Computed values

- In5PAs2Sb2 (C2/m, No. 12): PET-MAD-S 1.6 (machine-learned potential) B_0 56 GPa
- AgCrF7 (P21/c, No. 14): r2SCAN+U+rVV10 B_0 21 GPa
- GdBrCl (Pm): r2SCAN+rVV10 B_0 21 GPa
- Li4Ir (I4/m, No. 87): PBEsol B_0 43 GPa
- SrRuO3 (Cmmm, No. 65): r2SCAN B_0 155 GPa; vs observed: SrRuO3 (Pnma): bulk modulus = 171.5 GPa (polycrystal, speeds of sound)
- MnFeSi2 (P21): r2SCAN B_0 192 GPa
- YNiIn (C2/m, No. 12): PBEsol B_0 84 GPa
- SnBr2 (P-3m1, No. 164), lattice fixed to that of GeBr2: rev-vdW-DF2 B_0 35 GPa
- La2IrTe (R-3m): r2SCAN+rVV10 B_0 70 GPa
- SrAu6Ga (R-3m, No. 166): r2SCAN B_0 91 GPa
- TaPd5Ag2 (I4/mmm, No. 139): r2SCAN B_0 165 GPa
- Re3Si (Fm-3m): PBEsol B_0 333 GPa
- NbFeSi (Pnma, No. 62): r2SCAN B_0 183 GPa
- AlCoRhNi (Pmmm, No. 47): r2SCAN (remark: doubtful) B_0 198 GPa
- B2 PdAl (Pm-3m, No. 221): HSE06 B_0 167 GPa
- Ca2MgAg4Ga3 (P-4m2, No. 115): PET-MAD-S 1.6 (machine-learned potential) B_0 61 GPa
- MgZnTe2 (P-4m2, No. 115): r2SCAN+rVV10 B_0 45 GPa
- NaTi2(PO4)3 (R-3c): r2SCAN B_0 118 GPa
- Ba3Mg2Ir4 (Amm2, No. 38): PBEsol B_0 57 GPa
- NaAgTe (P63/mmc, No. 194): PBEsol B_0 31 GPa
- Sc5O2 (C2/c, No. 15): r2SCAN B_0 102 GPa
- Mg8CuAu2 (C2/m): r2SCAN B_0 58 GPa
- CaPbTi2O6 (Amm2, No. 38): r2SCAN B_0 91 GPa
- BaSrAg2Zn2 (P-3m1, No. 164): PET-OMAD-S (machine-learned potential) B_0 38 GPa